Calculated properties

Experimentally, Al0.75Ga0.25N (alloy, wurtzite, P63mc) has a band gap of 5.25 eV (film, 300 K, deep-UV photoluminescence). HSE06 predicts that ordered Al₀.₇₅Ga₀.₂₅N [#156] has a theoretical min. direct gap of 4.722 eV.
r2SCAN predicts that Li₃Y₃HfS₈ [#166] has a F_vib(50 K) of 37 meV/atom, a F_vib(100 K) of 34 meV/atom, a F_vib(200 K) of 19 meV/atom, a F_vib(298 K) of -6 meV/atom, a F_vib(600 K) of -126 meV/atom and a F_vib(1000 K) of -344 meV/atom.
In experiments on TaS3 (orthorhombic, C2221), the band gap is 0.14 eV (Peierls (CDW) gap, low-temperature state below 215 K, resistivity vs temperature). HSE06 predicts that TaS₃ [#11] has a theoretical E_g^dir of 0.74 eV, a theoretical E_g (with SOC) of 0.49 eV and a theoretical direct band gap with SOC of 0.72 eV.
MACE-MPA-0 (machine-learned potential) gives In₂AlPSb₂ [#119] a compression modulus of 51 GPa.
r2SCAN predicts that FeB-type YNi has a crystal density of 6.09 g cm⁻³, an energy relative to the most stable decomposition products of -28 meV/atom, a crystal binding energy relative to isolated atoms of 4.76 eV per atom and a density of states at the Fermi level of 0.70 per eV per atom.
r2SCAN gives Sc₃Ni₂Ge₃ [#63] a per-atom electron population of the occupied Ge(4p) states of 3.3 and a Ge 4p-band center vs. E_F (occupied states) of -3.25 eV.
r²SCAN+rVV10 gives MoO3 on WSe2 (remark: unreliable, as it has next to no gap) an E_b of 13.41 meV/Å^2.
r2SCAN gives Na₂YBiTe₄ [#10] (-2% biaxial strain in the (100) plane) a min. optical phonon freq. at Γ (imag. as negative) of 39.64 1/cm, an average ε_∞ of 8.796 and a static refractive index n(0) averaged over directions of 2.966.
PBEsol with spin–orbit coupling predicts that Sb₂AsTe [#166] has a resistivity ρ at 300 K of 19 μΩ·cm.
r2SCAN gives TlPO₃ [#14] an electron–LO-phonon coupling constant α_e of 4.47, a polaronic binding energy of a conduction electron of 135 meV, a polaron mass for electrons of 1.8 m_0, a Fröhlich α (holes) of 11.0 and an averaged LO-phonon energy E_LO of 28 meV.
HSE06 predicts that P on O's site in amorphous La2O3 (mean over sites) (remark: this method failed its lab check; a learned potential made the glass) has a (+1/0) charge transition level above the VBM of 3.21 eV, a (+1/0) charge transition level below the CBM of 1.60 eV, a (0/-1) charge transition level above the VBM of 2.27 eV, a (0/-1) charge transition level below the CBM of 2.54 eV, a (+1/-1) charge transition level above the VBM of 2.74 eV and a (+1/-1) charge transition level below the CBM of 2.07 eV.
r2SCAN gives Ca₈Zn₄Ge₅Si₃O₂₈ [#1] a shortest Si–O bond length of 1.60 angstrom, a shortest Ge–O bond length of 1.72 angstrom, a shortest Zn–O bond length of 1.89 angstrom and a shortest Ca–O bond length of 2.29 angstrom.
HSE06 gives Sr₄BiS₂ [#63] a theoretical energy band gap of 0.6 eV.
r²SCAN+rVV10 gives C₁₁H₁₀Cl₄N₂Pd [#2] a conduction-band effective mass of 8.20 m_0.
AMSET without the carriers' screening of phonons (r²SCAN's bands fitted to HSE06's, with spin-orbit coupling) predicts that wurtzite-stannite Cu₂ZnGeS₄ has an AMSET-calculated electron mobility μ_e at 600 K of 129 cm² V⁻¹ s⁻¹, a maximum n-type power factor at 600 K (AMSET) of 5.8 μW/(cm K²), a S (AMSET, n_e = 10¹⁹ cm⁻³, T = 600 K) of -207 uV/K, a zT_max (n-type, 600 K, assumed κ_lat) of 0.30, a μ_e (AMSET, 600 K, second-best axis) of 133 cm² V⁻¹ s⁻¹ and a polar optical phonon scattering rate of electrons in the pure crystal at 600 K of 45.9 per ps.
r2SCAN gives Gd₂GeO₅ [#15] an rms displacement of Gd along the a axis at 298 K of 0.074 angstrom, a root mean square displacement (RMSD) of Gd along the crystallographic b axis at 298 K of 0.080 angstrom, an rms displacement of Gd along c at 298 K of 0.071 angstrom, an rms displacement of Ge along the a axis at 298 K of 0.067 angstrom, a root mean square displacement (RMSD) of Ge along the crystallographic b axis at 298 K of 0.070 angstrom and an rms displacement of Ge along c at 298 K of 0.077 angstrom.